Calculated properties

## ordered LaPt2Ga0.5Al0.5 in No. 164
r²SCAN results
shear modulus: 37.3 GPa
Young's modulus: 101 GPa
Poisson ratio: 0.35
density: 11.5 g/cm³
hydrostatic bulk modulus: 107 GPa
universal anisotropy index: 0.25

## iridium monosilicide (IrSi) in No. 14, -2.4% biaxial strain in the (001) plane
BEEF-vdW results
volume: 13.8 Å³ per atom
expt.: unstrained IrSi (Pnma): volume = 13.99 Å³/atom (diffraction)

## Ca3MgO4 in No. 65, N-on-O substitution (NO), site 4h at 0.26 0 0.5, in the growth that favours it most
r2SCAN with HSE06 band edges results
remark: further charges may be stable
formation energy with Fermi level at valence band top (charge +2): -0.91 eV
formation energy with Fermi level at valence band top (charge 0): 1.34 eV
formation energy with Fermi level at valence band top (charge -1): 3.79 eV

## Mn2AgSnS4 in No. 82
v2-sregTM results
density of states within about 0.2 eV of the Fermi level: 0.598 states/eV per atom
largest spin moment on one atom: 4.099 μB

## CI2OS in No. 14
rVV10 results
lowest optical phonon at the zone centre (negative if imaginary): 18.81 cm⁻¹

## Ga4SnO8 in No. 12
r²SCAN results
bulk modulus: 165 GPa

## iron sesquioxide (Fe2O3) in No. 12, (1 0 0) surface plane
r²SCAN results
adsorption energy of H2O by r2SCAN: -0.57 eV

## alpha-copper(II) pyrovanadate, transition: Néel
r2SCAN fit to orders, Monte Carlo results
Néel temperature by the fit to orders: 34 K
expt.: Néel temperature = 35 K (from the magnetisation, on a polycrystal)

## SrZrSe3 in Pnma
HSE06 with spin–orbit coupling results
undoped conductivity over relaxation time (600 K): 0.0040 ×10¹⁸ per Ω m s
undoped conductivity over relaxation time (900 K): 0.067 ×10¹⁸ per Ω m s

## Rb2Sb2OF10 in No. 14
r²SCAN results
calculated least direct gap: 5.00 eV
calculated band gap with spin-orbit coupling: 5.01 eV

## La5In2Si in No. 55
r²SCAN results
unscreened plasma energy of free electrons: 1.97 eV
least unscreened plasma energy over polarisations: 1.57 eV
lowest plasmon: 11.80 eV
plasmonic quality −ε1/ε2 at 633 nm: 0.07
sunlight absorbed by an opaque piece: 42 %
daylight through a 10 nm film: 24 %

## ordered In0.6Al0.4P in No. 119
PET-OMAD-S (machine-learned potential) results
shear modulus (Hill average): 34.37 GPa
Young's modulus (Hill average): 88.96 GPa
elastic constant C11: 126.1 GPa
elastic constant C12: 34.06 GPa
elastic constant C13: 56.84 GPa
elastic constant C33: 101.2 GPa

## Zr3CoIr2Al3 in No. 189
r²SCAN results
mean spins with what they induce (Co): 0.48 μB

## Ca2MgRh2Sn3 in Cm
r²SCAN results
remark: metallic, and in good metals electrons carry most of the heat
bulk over shear modulus: 2.01
longitudinal sound speed: 4.31 km/s
transverse sound speed: 2.36 km/s
mean sound speed: 2.63 km/s
Debye temperature: 279 K
minimum lattice thermal conductivity: 0.64 W/(m K)

## Zr4PtSi4 in C2/m, (112) surface
r²SCAN results
work function: 4.23 eV

## Cs2PdPt2S4 in Fmmm
r2SCAN+rVV10 results
electrons per atom (filled shells, Cs 5p): 6.0
band centre from the valence band top (filled shells, Cs 5p): -8.87 eV
electrons per atom (filled shells, Pd 4d): 8.9
band centre from the valence band top (filled shells, Pd 4d): -2.80 eV
electrons per atom (filled shells, Pt 5d): 8.7
band centre from the valence band top (filled shells, Pt 5d): -2.86 eV

## LaPS in No. 62, at 600 K
r²SCAN results
frequency below which heat is carried (50%): 74 cm-1
frequency below which heat is carried (90%): 185 cm-1

## Ca2CuRhO6 in No. 14
r²SCAN results
states at the Fermi level: 0.19 per eV per atom

## Ba2Pd5Ge4 in No. 64
r²SCAN results
energy of formation: -0.71 eV per atom

## Pt5Cu4Ga in No. 123
r²SCAN results
mean Bader charge (Pt): -0.50 e
mean Bader charge (Cu): 0.40 e
mean Bader charge (Ga): 0.92 e

## Sc3Co2Pd in P4/mmm, (110) surface, 8.9 Å film
BEEF-vdW results
density of states within about 0.2 eV of the Fermi level: 0.753 states/eV per atom
spin polarisation near the Fermi level: -11.72 %
largest spin moment on one atom: 0.753 μB

## SbAs3Se6 in No. 11, (1 0 -2) surface plane, outermost layer Se, subsurface Sb, from the bulk band edges
r2SCAN+rVV10 results
surface ionization energy: 5.11 eV

## Sr3LaTa3O12 in No. 160, conduction-band electrons
r2SCAN with spin–orbit coupling results
Seebeck coefficient at 900 K (doping 1e+18 per cm³): -751 μV/K
Seebeck coefficient at 900 K (doping 1e+19 per cm³): -553 μV/K
Seebeck coefficient at 900 K (doping 1e+20 per cm³): -356 μV/K
Seebeck coefficient at 900 K (doping 1e+21 per cm³): -170 μV/K

## VCr2C in No. 63
r²SCAN results
highest phonon frequency: 683 cm-1
mean phonon frequency: 332 cm-1
Debye temperature of the mean phonon frequency: 636 K
widest phonon gap: 87 cm-1
zero point energy: 61.7 meV/atom
isochoric specific heat at 298 K: 0.478 J/(g K)

## Hf15MoO32 in No. 8
r²SCAN results
bulk modulus: 242 GPa

## SmPd2Al3 in No. 191
r²SCAN results
field gradient Vzz (Pd): -1.73 ×10²¹ V/m²
field gradient's asymmetry (Pd): 0.00
quadrupole coupling size (Pd): 27.6 MHz
highest NQR line (Pd): 8.27 MHz
field gradient Vzz (Al): -1.92 ×10²¹ V/m²
field gradient's asymmetry (Al): 0.46

## ordered MgI1.5Br0.5 in No. 12
r2SCAN+rVV10 results
energy above hull: 12 meV/atom
cohesive energy: 2.91 eV/atom
density: 4.28 g/cm³
formation energy with spin-orbit coupling: -1.318 eV/atom

## Y13PbAs7Sb7 in No. 146
optB88-vdW results
density of states within about 0.4 eV of the Fermi level: 0.230 states/eV per atom

## SrAu(SeO3)2 in No. 15
HSE06 results
calculated least direct gap: 2.37 eV
calculated band gap with spin-orbit coupling: 2.30 eV

## LaV3O9 in No. 11, Mg-on-La substitution (Mg_La), in the growth that favours it most
r2SCAN with HSE06 band edges results
remark: further charges may be stable
formation energy with Fermi level at valence band top (charge +1): 1.54 eV
formation energy with Fermi level at valence band top (charge -1): 4.27 eV

## vanadium dioxide (VO2) in No. 225, on the lattice of WO2
r2SCAN+SOC results
net moment: 0.33 μB per atom

## Sc6Si2PSe3 in No. 12
r²SCAN results
mean Bader basin volume (Sc): 11.3 Å³
mean Bader basin volume (Si): 29.7 Å³
mean Bader basin volume (P): 28.1 Å³
mean Bader basin volume (Se): 29.6 Å³